How well do first-principles methods describe Tb3Fe5O12 (Ia-3d)?

Density. Calculations give 6.58 g/cm³ with r2SCAN+U. In the lab it is 6.53 g/cm³ (garnet), 6.55 g/cm³ (garnet, X-ray density) and 6.533 g/cm³ (garnet).

Lattice constant a. Calculations give 12.59 Å with BLYP, 12.35 Å with r2SCAN0, 12.45 Å with DFT (PBE), 12.27 Å with DFT (PBEsol), 12.66 Å with vdW-DF2, 12.4 Å with revPBE+D3, 12.31 Å with vdW-DF-cx, 12.39 Å with PBE0, 12.35 Å with r2SCAN+D3, 12.28 Å with AM05, 12.37 Å with DFT (r2SCAN), 12.4 Å with hybrid DFT (HSE06), 12.34 Å with vdW-DF3-opt2 and 12.11 Å with DFT-LDA. In the lab it is 12.436 Å (garnet, 298 K), 12.434 Å (garnet, 290 K, neutron powder diffraction), 12.45 Å (garnet) and 12.435 Å (diffraction).

Volume. Calculations give 11.82 Å³/atom with revTPSS, 11.83 Å³/atom with DFT (r2SCAN), 11.9 Å³/atom with PBE0, 11.76 Å³/atom with r2SCAN+D3, 11.1 Å³/atom with DFT-LDA, 11.9 Å³/atom with hybrid DFT (HSE06), 12.22 Å³/atom with B3LYP, 11.96 Å³/atom with r2SCAN+U, 11.58 Å³/atom with AM05, 12.2 Å³/atom with LAK, 11.82 Å³/atom with r2SCANh, 11.54 Å³/atom with DFT (PBEsol), 12.06 Å³/atom with DFT (PBE) and 11.68 Å³/atom with HSE06+D3. In the lab it is 12.02 Å³/atom (diffraction).